Calculated properties

Crystal, Symmetry, Case, Functional, Result, experimental value
CrMoCN, P3m1, -2% biaxial strain in the (0001) plane, DFT (PBEsol), lattice constant a 2.726 Å; lattice constant c 5.454 Å; density 8.229 g/cm³; mean distance to the nearest neighbour 2.048 Å; shortest distance from N to its first shell of neighbours 2.024 Å; longest distance from N to its first shell of neighbours 2.144 Å, -
tetragonal strontium dicarbide, -, -, HSE06 hybrid DFT, lattice constant a 4.110 Å, "a = 4.11, c = 6.68 Å (tetragonal)"
Pt₂AgS₄, "P2/m, No. 10", -, r2SCAN meta-GGA, lattice constant a 6.293 Å; lattice constant b 7.149 Å; lattice constant c 6.824 Å, -
Ba3SSe2, P-3m1, -, HSE06 hybrid DFT, lattice constant a 4.633 Å; lattice constant c 11.36 Å; density 4.735 g/cm³; mean distance to the nearest neighbour 3.265 Å; mean distance from Se to its 6 nearest neighbours 3.300 Å, -
InSbO₃, "R3m, No. 160", P = 1.5 GPa, r2SCAN meta-GGA, lattice constant a 5.941 Å; lattice constant c 7.603 Å; density 6.100 g/cm³; mean distance to the nearest neighbour 2.014 Å; shortest distance from Sb to its first shell of neighbours 1.996 Å; longest distance from Sb to its first shell of neighbours 1.996 Å, -
Mg₅Au₄Ge, "P4/mmm, No. 123", -, r2SCAN meta-GGA, lattice constant a 3.245 Å; lattice constant c 16.90 Å; density 9.163 g/cm³; mean distance to the nearest neighbour 2.839 Å; shortest distance between two atoms 2.828 Å, -
CdHgSeTe, "P2, No. 3", "Li-for-Hg substitution (next to 2 Se and 2 Te), 1/6 substitution", r2SCAN meta-GGA, lattice constant a 7.671 Å; lattice constant b 4.390 Å; lattice constant c 10.01 Å; mean distance from the doped site to its 4 nearest neighbours 2.721 Å; change in volume per atom -1.750 %, -
monoclinic tungsten(IV) oxide, -, -, optB86b-vdW, lattice constant a 5.582 Å; lattice constant b 4.925 Å; lattice constant c 5.679 Å; cell angle β 120.65 degrees, "a = 4.86, c = 2.77 Å (distorted rutile, rutile-type tetragonal cell of distorted structure, on the paper's own axes)"
CsCl-type ScRh, -, -, HSE06 hybrid DFT, lattice constant a 3.205 Å, a = 3.206 Å (experimental lattice constant quoted from earlier work)
LuAg₂, "I4/mmm, No. 139", -, MS2, lattice constant a 3.606 Å; lattice constant c 9.079 Å, "a = 3.628, c = 9.113 Å (MoSi2 type)"
BaTiPb₂O₆, "P4mm, No. 99", -, HSE06 hybrid DFT, lattice constant a 3.968 Å; lattice constant c 9.347 Å; density 7.850 g/cm³; mean distance to the nearest neighbour 2.102 Å, -
Heusler Pd2HfAl, Fm-3m, -, LAK, lattice constant a 6.466 Å, "a = 6.373 Å (polycrystal, powder X-ray diffraction)"